Computed values

| Crystal | Space group | Theory | Bulk modulus B [GPa] | experiment |
|---|---|---|---|---|
| Bi₂Ge₂S₅ | P-3m1, #164 | r2SCAN+rVV10 | 39 | - |
| FeN2 | Pnnm | r2SCAN | 212 | bulk modulus 344 GPa (powder X-ray diffraction in a diamond anvil cell) |